DFT results

Q: What does PBEsol give for ZrGeO4 (zirconium germanate) (#141) (window: 700 1400)?
A: The wavenumber of the most intense Raman band in the 700–1400 cm⁻¹ region is 881 cm-1, the differential Raman cross-section per unit volume of the most intense peak between 700 and 1400 cm⁻¹ is 169.4 10⁻⁹ per cm and steradian, the total Raman efficiency S_tot in the 700–1400 cm⁻¹ window without LO lines is 349.7 10⁻⁹ per cm and steradian, the Raman area ratio A_peak/A_total (strongest peak within 700–1400 cm⁻¹ over full spectrum) is 20 % and the highest Γ-point phonon frequency without LO–TO splitting is 881 cm-1.
In the lab, ZrGeO4 (I41/a) shows a highest zone-centre phonon of 802 cm⁻¹ (powder, Raman spectroscopy).

Task: estimate the B3PW91 result for zinc-blende ZnSe (F-43m) (at 0.5 GPa).
Answer: calculated smallest direct gap 2.591 eV
In experiments on ZnSe (zincblende, F-43m) at ambient pressure, the band gap is 2.7 eV (298 K).

Q: What does PET-OMat-S+D3(BJ) (machine-learned potential) give for a two-dimensional structure of Cl4 Mg1 Zn1 (#12) (2 layers)?
A: The cleavage energy is 0.21 J/m².

Q: What does PBE0 give for Ba1 Br3 Na1 (#62)?
A: The DFT-PBE0 energy gap Eg is 5.75 eV.

Q: What does PBEsol+DMFT at 600 K with a fixed double counting give for ScVH4 (P4/mmm) (double counting: fixed, kelvin: 600)?
A: The magnetic-ion PDOS normalized to the total DOS at the poorer DMFT gap edge (0 when the gap is absent or determined by a wide band) is 0.0 %.

Task: estimate the r2SCAN result for AlPS4 (P-42c).
Answer: hole effective mass in the heaviest direction 6.33 m_0, VB1–VB2 splitting at the VBM 0.67 eV, smallest splitting between the lowest and next conduction bands near the conduction band minimum 0.52 eV, minimum energy spacing between the highest and second-highest valence bands near the band edge 0.49 eV and limited electron density-of-states effective mass (r2SCAN) 0.82 m_0

Task: estimate the r2SCAN+rVV10 result for Co1 Fe1 H1 O4 (#12).
Answer: net magnetization 0.57 Bohr magnetons per atom

Q: What does PBEsol give for Au1 Cu1 Sn2(11-20) surface (#164) (8.5 Å film)?
A: The DOS near EF (about ±0.2 eV) is 0.465 states/eV per atom.

Task: estimate the r2SCAN result for V (vanadium) (#229) (+0.5% biaxial strain in the (001) plane).
Answer: cell volume per atom 13.3 Å3/atom
In the lab, unstrained V (Im-3m) shows a volume of 13.83 Å³/atom (298 K, diffraction).

Q: What does HSE06 give for Lu1 O6 Ra2 Sb1 (#225)?
A: The calculated Eg is 5.12 eV.

Task: estimate the GW (G0W0@PBE) result for tetragonal barium peroxide (#139) (+3% shear strain between [110] and [001]).
Answer: calculated smallest direct gap 3.927 eV

Q: What does r2SCAN give for Na3Ti2Si2O8(PO4) (Cc)?
A: The calculated Eg is 3.36 eV.

Task: estimate the PBEsol+DMFT at 600 K with a fixed double counting, paramagnetic result for Co1 Fe1 Ge2 Y1 (#119) (double counting: fixed, kelvin: 600).
Answer: calculated paramagnetic-phase band gap from dynamical mean-field theory 0.0 eV, m*/m_DFT from DMFT 2.1, γ per formula unit (DMFT) 25.3 mJ/(mol K²), maximum persistent local magnetic moment along one axis in the paramagnetic state (DMFT) 1.2 μ_B and maximum DMFT instantaneous local moment √⟨m_z²⟩ 2.08 μ_B

Q: What does PBEsol+U give for In1 O4 Sc1 Zn1 (#160) (remark: doubtful)?
A: The hole effective mass mh* harmonically averaged over directions is 2.909 m_0.

Task: estimate the PBEsol result for CuAu-type NaBi.
Answer: lowest zone-centre optic mode frequency (negative when imaginary) 101.8 cm-1

Q: What does revTPSS give for C1 Mo1 Si1 W1 (#156)?
A: The DOS near EF (about ±0.4 eV) is 0.436 states/eV per atom.

Q: What does r2SCAN+U give for double perovskite Ca2FeMoO6?
A: The D_calc is 4.66 g cm⁻³ and the decomposition energy ΔEd (compound minus competing phases) is 15 meV per atom.

Q: What does r2SCAN give for TaWSi4 (P4/mmm)?
A: The planar-surface αs is 52 %, the LSPR quality factor −ε′/ε″ (λ = 633 nm) is 0.00, the R at 633 nm is 43 % and the T_vis (daylight, 10 nm thick film) is 20 %.

Q: What does WC give for CsCl-type LiAg (#221)?
A: The DOS near EF (about ±0.2 eV) is 0.290 states/eV per atom, the direction-averaged Drude plasma frequency is 7.675 eV and the orientationally averaged ρλ figure of merit is 9.423 10⁻¹⁶ Ω m².

Task: estimate the r2SCAN result for Ag3AsSe4 (I-43m).
Answer: D_calc 6.55 g cm⁻³, decomposition energy ΔEd (compound minus competing phases) 157 meV per atom and cohesive energy of the solid 2.68 eV/atom

Task: estimate the r2SCAN+rVV10 result for Br2 La3 N1 O2 (#156).
Answer: net magnetization 0.00 Bohr magnetons per atom

Q: What does r2SCAN give for LiMgPtGe (F-43m)?
A: The lowest plasma energy Ep over electric-field directions is 6.44 eV, the planar-surface αs is 38 %, the LSPR quality factor −ε′/ε″ (λ = 633 nm) is 0.96, the R at 633 nm is 51 % and the T_vis (daylight, 10 nm thick film) is 75 %.

Q: What does optB86b-vdW give for TlBiS2 (thallium bismuth sulfide) (#194)?
A: The D_calc is 7.36 g cm⁻³.

Q: What does PET-OMAD-S (machine-learned potential) give for anatase (titanium dioxide)?
A: The Hill shear modulus is 54.05 GPa, the Hill Young's modulus EH is 148.1 GPa, the elastic stiffness constant C11 is 359.6 GPa, the elastic stiffness constant C12 is 143.7 GPa, the elastic stiffness constant C13 is 148.4 GPa and the elastic stiffness constant C33 is 196.8 GPa.
In the lab, TiO2 (phase not stated) shows a shear modulus of 113 GPa (polycrystal, 298 K). In the lab, TiO2 (rutile, P42/mnm) shows a Young's modulus of 293 GPa.

Q: What does GW (G0W0@PBE) give for Au1 O2 Y1 (#194) (on the lattice of ScAuO2)?
A: The calculated Eg is 2.66 eV.

Task: estimate the PBEsol result for Al1 Cu2 Ga1 O4 (#164).
Answer: lowest zone-centre optic mode frequency (negative when imaginary) 61.22 cm-1, ε∞ (isotropic average) 5.787, mean long-wavelength refractive index 2.406 and birefringence Δn (ne − no) -0.320

Q: What does CHGNet 0.3.0 (machine-learned potential) give for 211 MAX phase Ti2AlC (-2% biaxial strain in the (0001) plane)?
A: The strain energy Es is 8.039 meV per atom and the mean in-plane stress σ∥ (positive = tensile) is -4.565 GPa.

Q: What does r2SCAN give for GdIr5B3 (Pm)?
A: The highest magnetic moment on any atom is 7.09 μ_B, the magnetization is 0.00 T, the absolute spin polarisation at the Fermi level is 0.0 % and the energy by which FM order is favored over the best competing order is 0.0 meV per magnetic atom.

Task: estimate the r2SCAN result for Ce1 Ge3 Ni1 (#65) (remark: the magnetic order is undecided).
Answer: net magnetization 0.00 Bohr magnetons per atom

Q: What does r2SCAN give for Mn1 O6 Sr2 Te1 (#225)?
A: The net magnetization is 0.00 Bohr magnetons per atom.

Task: estimate the diffusion Monte Carlo on cohesion (with LDA's fixed nodes) result for SbSeI (Pnma).
Answer: DMC cohesive energy 2.50 eV/atom

Task: estimate the GW (G0W0@r2SCAN) result for chalcopyrite magnesium germanium phosphide (start: r²SCAN).
Answer: calculated Eg 2.37 eV
In experiments on MgGeP2 (sphalerite, F-43m), the band gap is 2.0 eV.